Computed values

Q: What does RPBE give for α-Zr (P63/mmc)?
A: The elastic tensor component C33 is 158 GPa, the elastic tensor component C44 is 28.6 GPa and the elastic tensor component C66 is 41.4 GPa.
Experimentally, it has a C33 of 164.9 GPa (single crystal, 300 K), a C44 of 32 GPa (hcp, single crystal, 298 K) and a C66 of 43.2 GPa (α, single crystal, 73 K).